| compound | quadrupole coupling [MHz], measured |
|---|---|
| LaNbO4 (C2/c, for ¹³⁹La, by nuclear magnetic resonance, on a powder, for La) | 36 |